r2SCAN with HSE06 band edges predicts that Al vacancy in Ca3Al2O6 (space group I4/mmm) has an unpaired electron number in the q = 0 state of 1, an unpaired electron number in the q = -1 state of 0.00, an unpaired electron number in the q = -2 state of 1 and an unpaired electron number in the q = -3 state of 0.00.
PET-OMat-S (machine-learned potential) predicts that ZrV3C4 (space group Pmm2) (on the lattice of TiV3C4) has a min. optical phonon freq. at Γ (imag. as negative) of 106.5 1/cm.
In the lab, Cu3AsS4 (Pmn21) shows a volume of 18.37 Å³/atom (diffraction). DFT-PBEsol gives Cu3AsS4 (space group Pmc21) a V/N of 17.8 Å³ per atom.
r2SCAN+rVV10 with HSE06 band edges gives Se vacancy in InGa3Se4 (space group P63mc) (site 2b at 1/3 2/3 0.46, in the growth that favours it most) (remark: further charges may be stable) a defect formation energy at the valence band maximum (q = 0) of 0.42 eV and a defect formation energy at the valence band maximum (q = -1) of 1.75 eV.
r2SCAN+rVV10 predicts that Sn2Bi2Te5 (space group P-3m1, #164) has a monolayer EA of 4.87 eV, a layer thickness between outermost atomic planes of 15.38 Å, a strain ε of the layer when freed from the bulk of -0.6 %, a bulk interlayer spacing of 18.20 Å and a minimum interlayer atom–atom distance of 3.91 Å.
HSE06 + SOC gives positive charge carriers (holes) in In2CaS4 (space group Cccm, #66) a Seebeck coefficient at 900 K and a carrier concentration of 1e+18 cm⁻³ of 729 uV/K, a Seebeck coefficient at 900 K and a carrier concentration of 1e+19 cm⁻³ of 531 uV/K, a Seebeck coefficient at 900 K and a carrier concentration of 1e+20 cm⁻³ of 334 uV/K and a Seebeck coefficient at 900 K and a carrier concentration of 1e+21 cm⁻³ of 153 uV/K.
DFT-r2SCAN gives a random alloy of ScGe0.733Ga0.267 (space group Cmcm) a ΔH_f of -0.86 eV/atom.
DFT-r2SCAN gives a dilute Pd solute in Sr2RhO4 (space group I4/mmm) (remark: it replaces Rh; with a chemical potential of -1.28 eV for the replaced atom) an impurity solution energy relative to its pure element of -0.02 eV.
DFT-r2SCAN gives Ca2Pd4BiSb3 (space group P-4m2) an imaginary dielectric function ε_2 (interband only) at 3 eV of 8.9 and an imaginary dielectric function ε_2 (interband only) at 5 eV of 7.2.
DFT-r2SCAN predicts that HfPd2Sb (space group P4/mmm, #123) has a (ρλ)_max (worst transport axis) of 41.0 ×10⁻¹⁶ Ω m².
DFT-r2SCAN predicts that Al4CoSc2Si2 (space group I4/mmm, #139) has a real part of the dielectric constant at a wavelength of 633 nm of 6.7 and an imaginary part of the dielectric function at 633 nm of 17.
DFT-r2SCAN predicts that the CdHgTe2(100) surface (space group Pbam, #55) has a valence band maximum below the vacuum level of 5.34 eV.
r2SCAN+rVV10 gives C15H15MnN4O5 (space group P-1, #2) a V/N of 9.7 Å³ per atom.
r2SCAN shifted to the HSE06 gap gives RuAgLiCl6 (space group P-31c, #163) a n_∞ of 2.54, a high-frequency dielectric constant of 6.44, a refractive index n (λ = 589 nm) of 2.62, a long-wavelength birefringence of 0.248, a birefringence at 589 nm of 1.588 and a lowest photon energy with direct absorption coefficient α_dir ≥ 1 μm⁻¹ of 1.44 eV.
rVV10 gives TiZrSe4Br4 (space group C2, #5) a hole effective mass (harmonic mean over directions) of 1.615 m_e, a G_VRH of 13.57 GPa, a Hill-averaged Young's modulus of 34.69 GPa and a Hill-averaged Poisson ratio of 0.278.
r2SCAN+rVV10 gives Ta(111)/HfSe2 monolayer an unrelaxed work of separation W_sep of 1.873 J/m^2, a vertical separation d_z at the interface of 1.901 Å, a contact work function of 3.749 eV and a vacuum level with the sheet relative to that without it of 1.091 eV.
r2SCAN+U, with HSE06's ε∞ gives Al3FeSr2O8 (space group P2_1, #4) a highest zone-centre phonon wavenumber with the longitudinal-optical (LO) correction of 904 1/cm.
DFT-r2SCAN gives the (001) surface of Rh2Ti3Cl18 (space group I4122) (remark: on (001), with the saddle 0.39 eV below the gas) a dissociative adsorption barrier of gas-phase H2 (r2SCAN) of 0 eV.
DFT-r2SCAN gives GaK3F6 (space group P2_1/c, #14) an energy above the convex hull of 0.0 meV/atom, an E_coh of 4.13 eV/atom and a density of 3.10 g cm⁻³.
DFT-HSE06 predicts that SnPb4S4Te (space group I4mm, #107) (+0.5% uniaxial strain along [100]) has a computed VBM–CBM gap of 0.85 eV.
DFT-r2SCAN gives InAg5Ca (space group I-4m2, #119) an unscreened plasma energy of the conduction electrons of 5.25 eV, a minimum unscreened ħω_p over polarizations of 5.06 eV, an energy of the lowest plasmon mode of 7.85 eV, a plasmonic quality factor −ε_1/ε_2 at 633 nm of 1.9, a percentage of solar radiation absorbed by an opaque slab of 23 % and a T_vis of a 10 nm film of 40 %.
r2SCAN+D3(BJ) gives BiSr5PO2 (space group Cm, #8) (on the lattice of Ba5BiPO2) a computed lowest direct bandgap of 1.235 eV.
DFT-r2SCAN gives PaCaO2N (space group I4/mcm, #140) an energy above the convex hull of 185 meV/atom, an E_coh of 6.70 eV/atom, a density of 6.92 g cm⁻³ and a ΔH_f (incl. SOC) of -2.932 eV/atom.
r2SCAN+rVV10 predicts that C14H9IN4O2 (space group P2_1, #4) has a density of states effective mass for electrons of 8.4 m_e, a CB effective density of states at 300 K of 6.1e+20 per cm³, an E_CB2 − E_CB1 of 0.00 eV, a hole effective mass m_p* of 2.6 m_e, a m*_DOS,h of 3.0 m_e and a VB effective density of states at 300 K of 1.3e+20 per cm³.
r2SCAN+rVV10 gives Ag5LiBr8 (space group I-4, #82) an electronic DOS at the Fermi energy of 0.60 per eV per atom.
DFT-r2SCAN gives the Nb6Mg3O11(10-10) surface (space group P-3m1, #164) (top layer half a layer of O, then MgO) a computed E_gap at the surface of 0.50 eV.
DFT-r2SCAN predicts that CuY2Ge3 (space group Fmmm, #69) has a mean net atomic charge of Y from Bader analysis of 1.65 e, a mean net atomic charge of Cu from Bader analysis of -0.55 e and a mean net atomic charge of Ge from Bader analysis of -0.92 e.
r2SCAN+D3(BJ) predicts that 3R-TaSe2 has an electronic density of states near the Fermi level (within about 0.2 eV) of 0.763 states/eV per atom and a Fermi velocity averaged over the Fermi surface of 2.741 10⁵ m/s.
DFT-r2SCAN gives InNi2Se2S (space group Cc, #9) a bulk modulus B_0 of 62 GPa.
r2SCAN+rVV10 predicts that K2SeS3 (space group P2_1/c, #14) has a computed VBM–CBM gap of 2.29 eV.
DFT-r2SCAN predicts that Fe3Ni2Rh3 (space group Immm) has a saturation magnetization of 1.66 T and an electron spin polarisation at ε_F of -39 %.
DFT-r2SCAN gives SnAu2Ag4 (space group C2/m, #12) an imaginary dielectric function ε_2 (interband only) at 3 eV of 7.8 and an imaginary dielectric function ε_2 (interband only) at 5 eV of 4.1.